- SrAg2V4O12 in P4/nbm, no. 125: r2SCAN meta-GGA S_vib at 50 K 49 J/(mol K), S_vib at 100 K 142 J/(mol K), S_vib at 200 K 312 J/(mol K), S_vib at 298 K 443 J/(mol K), S_vib at 600 K 722 J/(mol K), S_vib at 1000 K 950 J/(mol K)
- 2H-MoSe2: r2SCAN+rVV10 S_vib at 50 K 6.9 J/(mol K), S_vib at 100 K 24.9 J/(mol K), S_vib at 200 K 60.6 J/(mol K), S_vib at 298 K 86.7 J/(mol K), S_vib at 600 K 136.5 J/(mol K), S_vib at 1000 K 174.3 J/(mol K) [experimental value: standard entropy = 89.07 J/(mol K) (298.15 K, adiabatic calorimetry)]